Calculated properties

PBE0 gives the V_B-Be_B associate in c-boron nitride (remark: Be_B–v_B(-4) may not be converged; Be_B–v_B can rearrange into a lower defect; v_B(-3) may not be converged) a binding energy (positive if they attract) (Be_B(-1) + v_B(-3) → Be_B–v_B(-4)) of -2.32 eV.

an independent-particle absorption spectrum (r2SCAN, shifted to G0W0's gap) gives NbCa6O8 (space group Cmmm, No. 65) (gap: G0W0, wavelength: 589, thickness: 500) a calculated height of the onset of absorption above the band gap of 1.15 eV, a refractive index at 589 nm of 2.03 and a birefringence at 589 nm of 0.359.

MACE-MPA-0 (machine-learned potential) predicts that Cu2InPd3 (space group P-3m1, No. 164) has a lowest optical phonon at the zone centre (negative if imaginary) of 56.73 cm⁻¹.

r2SCAN+SOC predicts that conduction-band electrons in BiAg2LaS4 (space group P2/m, No. 10) (remark: The undoped crystal's own electrons and holes change the coefficient by 10 μV/K or more up to 10¹⁹ per cm³ at 900 K, and the second set's often at heavier doping and lower temperature too. Those values hang on the gap, and on giving electrons and holes the same relaxation time. r2SCAN usually makes a gap too narrow. HSE06 gives these bands a gap of 1.05 eV) has a highest power factor over relaxation time (300 K) of 8.6 ×10¹⁰ W/(m K² s), a highest power factor over relaxation time (600 K) of 22 ×10¹⁰ W/(m K² s) and a highest power factor over relaxation time (900 K) of 35 ×10¹⁰ W/(m K² s).

HSE06 hybrid DFT gives Be(HCO3)2 (space group P4122) a calculated least direct gap of 8.11 eV.

r2SCAN meta-GGA gives AuPtSrSb2 (space group P2_1/m, No. 11) a states at the Fermi level per eV per atom of its element (Sr 4d) of 0.16, a states at the Fermi level per eV per atom of its element (Pt 5d) of 0.21, a states at the Fermi level per eV per atom of its element (Au 5d) of 0.080, a states at the Fermi level per eV per atom of its element (Sb 5s) of 0.031 and a states at the Fermi level per eV per atom of its element (Sb 5p) of 0.33.

r2SCAN meta-GGA gives Li2C2 (space group Immm) (at 300 K) an isochoric heat capacity of 2.65 MJ/(m³ K).

HLE17 gives the (11-20) surface of PtAuBi2 (space group R-3m) (8.0 Å film) a work function of 5.0 eV.

r2SCAN+rVV10 predicts that CsScCl3 (space group P63/mmc) has a volume of 28 Å³/atom. Experimentally, it has a volume of 28.28 Å³/atom (diffraction).

HSE06 hybrid DFT predicts that the La_i defect in lanthanum zirconate (space group C2/m, No. 12) (remark: further charges may be stable) has a transition level above valence band (+3/+2) of 3.92 eV, a transition level below conduction band (+3/+2) of 1.72 eV, a transition level above valence band (+2/+1) of 4.50 eV, a transition level below conduction band (+2/+1) of 1.14 eV, a transition level above valence band (+1/-1) of 5.47 eV and a transition level below conduction band (+1/-1) of 0.17 eV.

HSE06 hybrid DFT predicts that Li5NBr2 (space group Immm, No. 71) (at 12 GPa) has a calculated band gap of 3.3 eV.

r2SCAN meta-GGA predicts that Zn2AuY3 (space group P4/mmm, No. 123) has a unscreened plasma energy of free electrons of 3.84 eV, a least unscreened plasma energy over polarisations of 3.34 eV, a lowest plasmon of 12.43 eV, a sunlight absorbed by an opaque piece of 45 %, a daylight through a 10 nm film of 31 % and a width of hyperbolic range of 0.00 eV.

r2SCAN meta-GGA gives Zn2Au5Sr4 (space group P2/m, No. 10) a states at Fermi level with spin-orbit coupling of 0.44 per eV per atom.

r2SCAN+U gives Ni2CrTi3(PO4)6 (space group R3) a vibrational free energy (50 K) of 92 meV/atom, a vibrational free energy (100 K) of 91 meV/atom, a vibrational free energy (200 K) of 85 meV/atom, a vibrational free energy (298 K) of 72 meV/atom, a vibrational free energy (600 K) of 2 meV/atom and a vibrational free energy (1000 K) of -142 meV/atom.

r2SCAN+rVV10 gives CrCsP2Se7 (space group C2, No. 5) a distance to the next valence band of its spin of 0.03 eV.

r2SCAN meta-GGA predicts that SrCaB5O9Cl·H2O (space group P1, No. 1) has an electrons per atom (filled shells, Cl 3p) of 5.7 and a band centre from the valence band top (filled shells, Cl 3p) of -1.02 eV.